Computed values

Calculations on CrCuFr₂S₄ (Fddd, no. 70) with r2SCAN+rVV10 yield a field gradient Vzz (Fr) of -12.5 ×10²¹ V/m², a field gradient's asymmetry (Fr) of 0.87, a field gradient Vzz (Cu) of -2.59 ×10²¹ V/m², a field gradient's asymmetry (Cu) of 0.32, a quadrupole coupling size (Cu) of 13.8 MHz and a highest NQR line (Cu) of 7.00 MHz. With DFT (r2SCAN), we obtain for As₄NiPd₃Ti₂Zr (Pm, no. 6) a quadrupole coupling size (Ni) of 5.91 MHz and a highest NQR line (Ni) of 3.41 MHz. With MACE-MPA-0 (machine-learned potential), we obtain for Ti3Ag (P4/mmm) a lowest optical phonon at the zone centre (negative if imaginary) of 100.0 cm⁻¹. Calculations on AgO₃Sb (C2/m, no. 12) with DFT (r2SCAN) yield a shear modulus (Hill average) of 24.43 GPa, a Young's modulus (Hill average) of 67.84 GPa, a Poisson's ratio (Hill average) of 0.388, a longitudinal speed of sound in a polycrystal of 4.527 km/s and a transverse speed of sound in a polycrystal of 1.935 km/s. Calculations on Mg₃Rh₄Y (P4/mmm, no. 123) with DFT (r2SCAN) yield a volume of 16.1 Å³/atom. With r2SCAN+rVV10, we obtain for a self-trapped hole in CdCu₂GeSe₂Te₂ (C2, no. 5) (remark: no self-trapped carrier was found) a trapping energy of 0.00 eV. With DFT (r2SCAN), we obtain for Ga₄Y (P2₁/m, no. 11) a mean Bader charge (Y) of 1.62 e and a mean Bader charge (Ga) of -0.40 e. With r2SCAN+rVV10, we obtain for a bismuth triiodide (0001)/lanthanum fluoride selenide (0001) junction a work of separation of 0.202 J/m², a shortest distance across of 3.22 Å and an interface dipole of -0.123 eV. With r2SCAN+rVV10, we obtain for HISSr (P6₃mc, no. 186) a hole mass (in the ab plane) of 4.5 m_e and a hole mass (along c) of 1.4 m_e. With r2SCAN+U and HSE06, we obtain for NiO₆Si₂Sr (C2/c, no. 15) a highest polar longitudinal frequency of 1114 cm-1. With r2SCAN+rVV10, we obtain for the ruthenium(0001)–silica(100) (rutile type) interface a spacing of 2.79 Å. With r2SCAN+rVV10, we obtain for La5P4F (I4) a shear modulus of 40.7 GPa, a Young's modulus of 101 GPa, a Poisson ratio of 0.24, a density of 5.31 g/cm³, a hydrostatic bulk modulus of 64.6 GPa and a universal anisotropy index of 0.92. Calculations on MgMnSc2O6 (R-3) with r2SCAN+U yield a mean electron mass of 4.20 m_e. With DFT (r2SCAN), we obtain for Ca₂Fe₇O₁₁ (C2/m, no. 12) a largest atomic moment of 3.63 μB, a magnetisation of 0.00 T and a lead of parallel spins over the best other order of -115 meV per magnetic atom. Calculations on Li₃NbO₄ (I4/mmm, no. 139) with DFT (r2SCAN) yield a volume of 8.9 Å³/atom. Measurements on Li3NbO4 (C2/m) find a volume of 9.39 Å³/atom (20 K, diffraction). With PBEsol+DMFT, we obtain for majindeite (Mg₂Mo₃O₈) a largest lasting moment of a d shell in the paramagnet of 0.000 μB and a largest instantaneous moment of a d shell of 1.579 μB. With r2SCAN+rVV10, we obtain for ordered Sr₀.₅Ca₀.₅O₂ (C2, no. 5) a calculated band gap of 3.54 eV. Calculations on Au₄CuLaMg₂ (R3̄m, no. 166) with DFT (r2SCAN) yield a nearest neighbours (Cu–Au) of 2.65 Å, a nearest neighbours (Mg–Au) of 2.73 Å and a nearest neighbours (La–Au) of 3.19 Å. Calculations on Ca₃Ge₃Mn₂O₁₂ (I4₁/a, no. 88) (at 600 K) with r2SCAN+U yield a frequency below which heat is carried in 100 nm grains (50%) of 64 cm-1 and a frequency below which heat is carried in 100 nm grains (90%) of 225 cm-1. Calculations on InB4Sb5 (Imm2) with PET-OMAD-S (machine-learned potential) yield a shear modulus (Hill average) of 52.29 GPa, a Young's modulus (Hill average) of 129.8 GPa, a Poisson's ratio (Hill average) of 0.241, a Vickers hardness (empirical estimate) of 7.896 GPa, a longitudinal speed of sound in a polycrystal of 4.947 km/s and a transverse speed of sound in a polycrystal of 2.888 km/s. Calculations on an Er antisite on the Tb site in Ag₂ErSe₄Tb (Cmm2, no. 35) (in the growth that favours it most) with r2SCAN with HSE06 band edges yield a formation energy with Fermi level in mid gap of 0.02 eV. Calculations on Mg₂Zr (Cmcm, no. 63) with DFT (r2SCAN) yield a colour CIELAB (L*) of 83, a colour CIELAB (a*) of 0.00, a colour CIELAB (b*) of -1 and a colour CIELAB (C*) of 1. Calculations on the 193Ir Mössbauer spectrum of CuGaIrPt (F4̄3m, no. 216) with DFT (r2SCAN) yield an isomer shift against Ir metal (Ir) of -1.38 mm/s and a quadrupole splitting (Ir) of 0.00 mm/s. With r2SCAN+rVV10, we obtain for Ba₂HfS₃Se (Immm, no. 71) (remark: without LO-TO splitting) a top optical phonon of 355 cm-1. Calculations on ML antimony telluride/chromium(110) with r2SCAN+rVV10 with HSE06 band edges (remark: the sheet didn't stay whole; this method failed a lab check: a barrier's change between two contacts, against spectra) yield an electron barrier of -0.0712 eV and a hole barrier of 0.805 eV. With r2SCAN+rVV10, we obtain for a-In₀.₅₇Ga₀.₂₄Sn₀.₁₉O₁.₅₉₅ (remark: a learned potential made the glass) a mean Born charge (Ga) of 3.01 e, a mean Born charge (In) of 3.29 e, a mean Born charge (O) of -2.11 e and a mean Born charge (Sn) of 4.02 e. Calculations on a-Se₄₈As₃₅In₁₇ with r2SCAN+rVV10 (remark: a learned potential made the glass; this method failed its lab check; its conductivities tend to be low) yield a Allen-Feldman thermal conductivity at 300 K of 0.168 W/(m K) and a thermal diffusivity at 300 K of 0.118 mm²/s. Calculations on a-Ta₂O₅-Nb₂O₅-GeO₂ (26.3 mol% Nb₂O₅ and 24.6 mol% GeO₂, balance Ta₂O₅) with r2SCAN+rVV10 (remark: a learned potential made the glass) yield an electronic dielectric constant of 4.25 and a static dielectric constant of 19.8. With Meep, on r2SCAN+rVV10, we obtain for HfSbTa₂ (Cmcm, no. 63) a contrast of the mask's dense lines of 92.8 % and a mask's difference in best focus between two pitches of 7.5 nm. With r2SCAN+rVV10, we obtain for RbCaBr2F (P4/mmm) an electron mass (in the ab plane) of 0.36 m_e and an electron mass (along c) of 0.42 m_e. With DFT (r2SCAN), we obtain for BaSrSn (P-62m) a nearest neighbours (Sr–Sn) of 3.38 Å and a nearest neighbours (Ba–Sn) of 3.75 Å. With DFT (r2SCAN), we obtain for Co2MnGa (P4/mmm) a bulk modulus of 185 GPa.